Simulation summary

| Formula | Symmetry | observed | Functional | Bulk modulus K [GPa] |
|---|---|---|---|---|
| Sr4Au4BiSb | #83 | - | DFT-PBEsol | 50 |
| thallous sulfide | #164 | - | r2SCAN+rVV10 | 21 |
| Mn3Ge | #223 | Mn3Ge (hexagonal kagome, antiferromagnetic, P63/mmc): bulk modulus = 65.9 GPa (single crystal, 300 K, resonant ultrasound spectroscopy) | DFT-r2SCAN | 79 |
| RbNaZrS3 | #15 | - | r2SCAN+rVV10 | 31 |